{"formula": "Al0.938Ti0.062N", "sg": "P63mc", "case": "random alloy", "xc": "r2SCAN meta-GGA", "E_f [eV per atom]": -1.6}
{"formula": "LaCuTeS", "sg": "R-3m, #166", "xc": "r2SCAN+rVV10", "atomic volume [Å3/atom]": 26, "experimental value": "LaCuTeS (P21/c): volume = 23.46 Å³/atom (153 K, diffraction)"}